{"formula": "rutile GeO2", "case": "(001)-plane biaxial strain: +0.75%", "xc": "rigid-ion Morse (force field)", "cell volume per atom [A^3/atom]": 9.5, "measured": "unstrained GeO2 (P42/mnm): volume = 9.23 Å³/atom (diffraction)"}
{"formula": "MoO3", "sg": "Ama2, orthorhombic", "xc": "r²SCAN+rVV10", "cell volume per atom [A^3/atom]": 12.4, "measured": "MoO3 (Pnma): volume = 12.69 Å³/atom (diffraction)"}
{"formula": "LaRuRhGa3", "sg": "P-6m2, hexagonal", "xc": "r2SCAN", "cell volume per atom [A^3/atom]": 17.9}
{"formula": "PtPS", "sg": "P21/c, monoclinic", "xc": "r2SCAN", "cell volume per atom [A^3/atom]": 17.8}
{"formula": "BaAg2S2", "sg": "P-3m1, trigonal", "xc": "r2SCAN", "cell volume per atom [A^3/atom]": 24.1, "measured": "volume = 23.97 Å³/atom (diffraction)"}
{"formula": "RhSn4", "sg": "C2/m, monoclinic", "xc": "r2SCAN", "cell volume per atom [A^3/atom]": 24.4}
{"formula": "SrGa2", "sg": "P6/mmm", "xc": "PET-OMAD-S (machine-learned potential)", "cell volume per atom [A^3/atom]": 25.0}
{"formula": "CaBeSi2", "sg": "Cmcm, orthorhombic", "xc": "vdW-DF-cx", "cell volume per atom [A^3/atom]": 16.6}
{"formula": "La5Bi3I", "sg": "P63/mcm, hexagonal", "xc": "PBE", "cell volume per atom [A^3/atom]": 33.0}
{"formula": "LuPtSn", "sg": "P-62m", "xc": "r2SCAN", "cell volume per atom [A^3/atom]": 20.8}
{"formula": "K2MgC2O6", "sg": "R-3m, rhombohedral", "xc": "PBEsol", "cell volume per atom [A^3/atom]": 12.0}
{"formula": "TaReB", "sg": "Pmma, orthorhombic", "xc": "PBE", "cell volume per atom [A^3/atom]": 12.6}
{"formula": "BaSrNH", "sg": "P3m1, trigonal", "xc": "r²SCAN+rVV10", "cell volume per atom [A^3/atom]": 21.3}
{"formula": "CsTlTe3", "sg": "Imm2, orthorhombic", "xc": "r²SCAN+rVV10", "cell volume per atom [A^3/atom]": 38.5}
{"formula": "B2 RhY", "sg": "Pm-3m", "xc": "LDA", "cell volume per atom [A^3/atom]": 18.9, "measured": "volume = 19.77 Å³/atom (diffraction)"}
{"formula": "ordered Sc0.5Al0.5N", "sg": "P3m1, trigonal", "case": "(0001)-plane biaxial strain: -3%", "xc": "PET-OMat-S (machine-learned potential)", "cell volume per atom [A^3/atom]": 12.2}